Computed values

Mg4Pt3 (R-3m, rhombohedral); PET-OMAD-S (machine-learned potential); cell volume per atom: 17 Å³ per atom
MgBeSe2 (I-42d, tetragonal); LDA; cell volume per atom: 20 Å³ per atom
Sr3La3Sn4 (Amm2, orthorhombic); r2SCAN; cell volume per atom: 35 Å³ per atom
lanthanum lutetium oxide (P3m1, trigonal); PBEsol; cell volume per atom: 14 Å³ per atom
Ag2HgSiS4 (Pna21, orthorhombic); r2SCAN; cell volume per atom: 22 Å³ per atom
Cr2B (I4/mcm); PBEsol; cell volume per atom: 9 Å³ per atom [experiment: volume 9.67 Å³/atom (diffraction)]
huntite-type yttrium gallium borate; r2SCAN; cell volume per atom: 10 Å³ per atom
RbTcCl6 (R-3m, rhombohedral); r²SCAN+rVV10; cell volume per atom: 26 Å³ per atom
RbZnInCl6 (P-31c, trigonal); r²SCAN+rVV10; cell volume per atom: 29 Å³ per atom
MnFeB2 (Amm2, orthorhombic), +3% isotropic strain within the (001) plane; MACE-MPA-0 (machine-learned potential); cell volume per atom: 8 Å³ per atom
Fe3CrV4O16 (C2); r²SCAN+U; cell volume per atom: 12 Å³ per atom
CsSn2GeSb3 (Pnma, orthorhombic); HSE06; cell volume per atom: 37 Å³ per atom
Pa4PSe2S (P2/m); r2SCAN; cell volume per atom: 23 Å³ per atom
BaTeCl6 (C2, monoclinic); PET-MAD-S 1.6 (machine-learned potential); cell volume per atom: 30 Å³ per atom
Ta2NbRu6Pt3 (C2/m, monoclinic), under 8 GPa pressure; HSE06; cell volume per atom: 14 Å³ per atom
MgIn5 (Cmmm); r2SCAN; cell volume per atom: 25 Å³ per atom
CaIn2SiO6 (Cc, monoclinic); r2SCAN; cell volume per atom: 13 Å³ per atom
HfTi2Ta2N5 (R-3m, rhombohedral); HSE06; cell volume per atom: 10 Å³ per atom
Co5Al4Si (P4/mmm); PBEsol; cell volume per atom: 11 Å³ per atom
MgPb3Sn2S6 (C2/m, monoclinic), under 4 GPa pressure; HSE06; cell volume per atom: 23 Å³ per atom
Mg2RuCu (P4/mmm, tetragonal); HISS; cell volume per atom: 15 Å³ per atom
SrAg2Si2 (I4/mmm), +1% biaxial strain in the (001) plane; PBEsol; cell volume per atom: 20 Å³ per atom [experiment: unstrained SrAg2Si2 (I4/mmm): volume 20.11 Å³/atom (diffraction)]
Na2GaH5 (I41/amd, tetragonal); r2SCAN; cell volume per atom: 15 Å³ per atom
MoRe2B6 (R-3m); r2SCAN; cell volume per atom: 9 Å³ per atom